DFT results

Crystal	Space group	System	Theory	Remark	Result	measured
RbIrAs	P4/nmm	-	isotropic Eliashberg theory in r2SCAN	-	T$_c$ (iso. Eliashberg, r2SCAN) 0.0 K	-
triclinic lithium copper niobium oxide (Li$_3$CuNbO$_5$)	#2	-	DFT-r2SCAN	-	formation energy per atom -2.17 eV atom⁻¹	-
Ba2GaTaO6	Fm-3m	-	DFT-HSE06	-	calculated E$_g$ (direct) 5.53 eV	-
orthorhombic EuPd$_2$Ga intermetallic	#63	-	DFT-r2SCAN	the magnetic order is undecided	max. atomic moment 6.74 μB; saturation magnetization 1.04 T; Fermi-level spin polarization magnitude 43 %; energy by which FM order is favored over the best competing order 2 meV per magnetic atom	-
cubic Rb$_2$TeBr$_6$	-	-	r2SCAN+rVV10	-	magnetic moment 0.00 μB/atom	-
tetragonal rubidium yttrium hafnium oxide (RbYHf$_2$O$_6$)	#123	-	DFT-PBE	-	electron band mass 0.53 m₀	-
hexagonal close-packed Ag	-	+3% uniaxial strain parallel to [1$\bar{1}$00]	EAM (force field)	without LO-TO splitting	highest-frequency Γ mode without LO–TO splitting 172 cm^-1	-
W4Se7Te	Cm	+1.2% biaxial strain in the (100) plane	PET-OMat-S+D3(BJ) (machine-learned potential)	-	cell volume per atom 21.0 A^3/atom	-
monoclinic lanthanum tantalum oxide (LaTaO$_4$)	#13	-	DFT-PBE	-	ρ 7.55 g/cm^3; ΔE vs. competing phases -48 meV/atom; E$_{coh}$ per atom 7.38 eV atom⁻¹	-
monoclinic MoHfN$_2$O$_2$	#12	-	LAK	doubtful: it includes the strain energy of another functional's geometry	formation energy per atom -1.85 eV atom⁻¹	-
cubic lithium beryllium hydride (Li$_2$BeH$_4$)	#227	-	the Bethe-Salpeter equation for an X-ray absorption spectrum (on r2SCAN's bands)	-	Bethe–Salpeter Be 1s photoabsorption cross section at the lowest-energy peak 16.5 Mb	-
NpAl4	Imma	-	DFT-r2SCAN	-	ρ 6.02 g/cm^3; E$_{coh}$ per atom 4.05 eV atom⁻¹	density = 6.037 g/cm³ (X-ray density)
YCdSbTe	P3m1	-	DFT-HSE06	-	formation energy per atom -0.94 eV atom⁻¹	-
hexagonal sodium tin phosphide (NaSnP)	#186	-	optB86b-vdW	-	cell volume per atom 25.4 A^3/atom	-
monoclinic ordered Al$_{0.5}$In$_{0.5}$GaCuO$_4$	#6	-	DFT-PBE	-	magnetic moment 0.14 μB/atom	-
antifluorite K$_2$O	-	+1.6% uniaxial strain parallel to [111]	DFT (LDA)	-	static dielectric constant 7.9	unstrained K2O (Fm-3m): static permittivity = 16 (at 450 MHz)
Sr2MgO2F2	I4/mmm	-	DD-r2SCANH with spin-orbit coupling	-	calculated electronic band gap 6.38 eV	-
rhombohedral GePbCSn	#160	-	r2SCAN+rVV10	doubtful: it includes the strain energy of another functional's geometry	formation energy per atom 0.79 eV atom⁻¹	-
cubic Al$_3$Co intermetallic	#221	-	DFT-PBEsol	without LO-TO splitting	highest-frequency Γ mode without LO–TO splitting 409 cm^-1	-
monoclinic PtOF$_2$	#12	-	r2SCAN+D4	-	cell volume per atom 12.2 A^3/atom	-
cubic Zn$_4$TeCl$_6$	#216	-	r2SCAN+rVV10	-	formation energy per atom -1.22 eV atom⁻¹	-
trigonal TiSi$_2$N$_4$	#164	-	r2SCAN+rVV10	-	ρ 3.73 g/cm^3; E$_{coh}$ per atom 6.21 eV atom⁻¹	-
tetragonal yttrium titanium aluminum germanide (Y$_2$Ti$_5$AlGe$_2$)	#139	-	DFT-PBE	-	magnetic moment 0.07 μB/atom	-
wurtzite GaAs	-	-	SevenNet-l3i5+D3(BJ) (machine-learned potential)	-	Hill-averaged shear modulus G$_H$ 27.04 GPa; aggregate Young's modulus Y (VRH) 71.03 GPa; elastic stiffness coefficient c$_{11}$ 101.5 GPa; elastic stiffness coefficient c$_{12}$ 47.94 GPa; elastic stiffness coefficient c$_{13}$ 37.21 GPa; elastic stiffness coefficient c$_{33}$ 124.1 GPa	GaAs (F-43m): shear modulus = 46.6 GPa, Young's modulus = 116 GPa